DFT results

formula	symmetry	case	method	remark	result	experimental value
BaPdIn2Si	I4mm, No. 107	-	r2SCAN	-	lightness (L*) 80; colour parameter a* -3; colour coordinate b* 1; C* 3	-
Pt2GaCrO8	Cmmm, No. 65	-	r2SCAN	-	total magnetic moment per atom 0.1 μB/atom	-
Al3PAsSb	Cm, No. 8	strained +2.25% in shear between [010] and [001]	PBEsol	without LO-TO splitting	maximum zone-center phonon frequency (no LO-TO splitting) 415 cm-1	-
alpha-quartz SiO2	P3_221, No. 154	complex formed by a vacancy on the O sublattice and a C dopant on a Si site (VO–CSi)	r2SCAN	C_Si–v_O(+2) may not be converged	E_bind (positive if bound) for (C_Si-V_O)^{••} formed from C_Si^{×} + V_O^{••} 3.32 eV	-
BaGe2Te3	P-3m1, No. 164	-	PBEsol	-	volume 31 Å³ per atom	-
Ti4Ir2Pd3	C2/m	-	r2SCAN	-	local magnetic moment on Ir -0.06 Bohr magnetons	-
ZrNiSi	I4/mmm	-	PET-OMat-S (machine-learned potential)	-	bulk modulus B 157 GPa	-
LaNbO4	I4_1/amd, No. 141	-	r2SCAN	-	calculated E_gap 4.7 eV	LaNbO4 (monoclinic fergusonite, C2/c): band gap = 4.35 eV (powder, UV-vis diffuse reflectance)
ScZr4N4	I4/m, No. 87	interstitial He atom (He_i)	r2SCAN	-	total magnetic moment of the cell with one extra He atom relative to the pristine cell 0.00 Bohr magnetons	-
β-MoB2	-	-	r2SCAN	metallic, and in good metals electrons carry most of the heat	κel at 300 K from the Wiedemann–Franz relation 74 W/m·K; K/G 1.32; longitudinal acoustic velocity 9.38 km s⁻¹; shear-wave speed cs 5.76 km s⁻¹; Debye-averaged speed of sound 6.35 km s⁻¹; θ_Debye 906 K; κL,min 2.7 W/m·K	MoB2 (phase not stated): Debye temperature = 534 K (calorimetric, low temperature, acoustic modes only convention, low-temperature heat capacity)
Pd4Pt5Ga4	I4/m, No. 87	-	r2SCAN	-	shear modulus G 46.8 GPa; tensile modulus 130 GPa; Poisson's ratio σ 0.39; crystallographic density Dx 14.5 g/cm^3; incompressibility K 196 GPa; universal elastic anisotropy (AU) 0.15	-
Ni2GaSe2S	Cc, No. 9	-	r2SCAN	-	avg. Bader vol. (Ni) 13.9 Å3; avg. Bader vol. (Ga) 13.9 Å3; avg. Bader vol. (Se) 26.9 Å3; avg. Bader vol. (S) 22.7 Å3	-